Calculated properties

r2SCAN predicts that hP12-WB2 has a mean interband ε2 from 800 to 2500 nm of 48.
HSE06 with spin–orbit coupling gives the In0.5625Al0.4375As0.375P0.625/CdS0.5Se0.5 heterojunction, (110) orientation, at the in-plane lattice constant of InP a hole barrier from the first layer into the second of 0.585 eV, a calculated first layer's gap of 1.631 eV and a calculated second layer's gap of 1.670 eV.
r2SCAN with HSE06 band edges gives a vacancy on the selenium sublattice (V_Se) in Cu6SnWSe8 (space group F-43m) (16e site at (0.38, 0.38, 0.38), most favorable growth conditions for the defect) (remark: further charges may be stable) a formation energy with Fermi level in mid gap of 1.32 eV.
r2SCAN+rVV10 gives Hg3RuO2F6 (space group P-3m1) a quadrupole coupling size (O) of 7.10 MHz, a highest NQR line (O) of 2.13 MHz, a field gradient Vzz (F) of 13.5 ×10²¹ V/m² and a field gradient's asymmetry (F) of 0.45.
r2SCAN+rVV10 gives BaIn2Se4 (space group I422) (at 300 K) a lattice thermal conductivity within one 100 nm grain (a) of 0.88 W/(m K), a lattice thermal conductivity within one 100 nm grain (b) of 0.88 W/(m K) and a lattice thermal conductivity within one 100 nm grain (c) of 2.6 W/(m K).
r2SCAN predicts that Ca3Al2Sn4 (space group C2/m) has an elastic constant (C44) of 17.3 GPa, an elastic constant (C55) of 24.9 GPa, an elastic constant (C66) of 28.6 GPa, an elastic constant (C15) of 3.6 GPa, an elastic constant (C25) of -8.1 GPa and an elastic constant (C35) of -3.2 GPa.
r2SCAN+rVV10 with HSE06 band edges gives chromium replacing sodium (Cr_Na) in Na2AuSb (space group Cmcm) a unpaired electrons (charge +1) of 4 and a unpaired electrons (charge 0) of 5.
HSE06 with spin–orbit coupling gives ZrTiSe4 (space group P2/m) a undoped Seebeck coefficient (third, 300 K) of 61 μV/K, a undoped Seebeck coefficient (third, 600 K) of 209 μV/K and a undoped Seebeck coefficient (third, 900 K) of 225 μV/K.
r2SCAN predicts that AgZn15 (space group P-6m2) has a plasma frequency of 7.17 eV, a rms Fermi velocity of 12.5 ×10⁵ m/s, a resistivity times mean free path of 12.8 ×10⁻¹⁶ Ω m², a lowest plasma frequency of 6.89 eV, a highest plasma frequency of 7.70 eV and a resistivity times mean free path along best axis of 11.1 ×10⁻¹⁶ Ω m².
r2SCAN gives Ba5MgGa2 (space group I4/mcm) a magnetisation of 0.027 T and a spin polarisation at Fermi level of 6 %.
r2SCAN with spin–orbit coupling predicts that C9H9ClCuN5 (space group P-1) has a valence spin splitting of 0.00 meV, a valence spin splitting coefficient α of 0.00 eV Å, a conduction spin splitting of 0.00 meV and a conduction spin splitting coefficient α of 0.00 eV Å.
LDA predicts that PtMo2Se4Te2 (space group P3m1) (remark: doubtful: it includes the strain energy of another functional's geometry) has a formation energy of -0.2 eV per atom.
r2SCAN+rVV10 predicts that CuInS2(101) [I-42d] covered by Sn(110) [I4_1/amd] (remark: this method failed a lab check: work of separation) has a work of separation of 0.752 J/m².
MS0 gives a neutral vacancy on the indium sublattice (V_In) (site 5 of 6) in In6AlP4As3 (space group Cm) (supercell of 42 atoms) (remark: doubtful: the moment doesn't fit the electron count, so bands are partly filled on this k-mesh) a net spin moment of the cell of 2.1 μB and a largest spin moment on one atom of 0.319 μB.
r2SCAN+rVV10 shifted to the HSE06 gap predicts that Y2OI3 (space group C2/m) has a refractive index at long wavelengths of 2.34, an electronic permittivity of 5.50, a refractive index at 589 nm of 2.20, a birefringence at long wavelengths of 0.213, a birefringence at 589 nm of 1.109 and an onset of direct absorption at 1 per μm of 1.41 eV.
r2SCAN+rVV10 gives HfO2(100) [P4_2/nmc] covered by TiN(100) [Fm-3m] (remark: this method failed a lab check: work of separation) a work of separation of 1.46 J/m².
r2SCAN+rVV10 and r2SCAN predicts that BaSrZnP2 (space group Cmc2_1) has a strongest infrared line of 228 cm-1, a strongest infrared line's intensity of 780 km/mol, a total infrared intensity of 2430 km/mol and a highest polar longitudinal frequency of 298 cm-1.
DD-RSH-CAM predicts that H-type La2Si2O7 (space group P-1) (-0.8% uniaxial strain along [010]) has a calculated band gap of 8.6 eV.
HSE06 with spin-orbit coupling where it matters, at 300 K gives Au2TeI6 (space group C2/c) a density-of-states mass of the holes in HSE06 of 2.54 mₑ.
r2SCAN+rVV10 predicts that LiBaPuS3 (space group P2_1/m) has a sizes of spin moments (with spin-orbit coupling, Pu) of 4.53 μB and a net spin moment (with spin-orbit coupling) of 4.84 μB per formula unit.
r2SCAN+U+rVV10 predicts that CoSnO4 (space group Cmcm) has a volume of 13 Å³ per atom.
As measured, CsSc(SeO3)2 (Pnma) has a = 17.48, b = 5.604, c = 6.992 Å (298 K, diffraction, on the paper's own axes). r2SCAN predicts that CsSc(SeO3)2 (space group Pnma) has a lattice constant a of 17.629 Å, a lattice constant b of 5.629 Å and a lattice constant c of 7.015 Å.
r2SCAN predicts that Nb4O5 (space group P42/nmc) has a specific heat at 300 K of 0.388 J/(g K).
r2SCAN gives ScSe (space group P6_3/mmc) a daylight through a 10 nm film of 66 %, a width of hyperbolic range of 0.00 eV and a mean interband ε2 from 800 to 2500 nm of 37.